Laboratory data

CaSb10S6O10 (C2/c, Z = 4, diffraction) | lab-measured | cell volume 2145 Å³
ThIr3 (rhombohedral PuNi3 type, R-3m, hexagonal axes, Z = 9, 300 K, hexagonal setting, powder XRD) | lab-measured | cell volume 652.4 Å³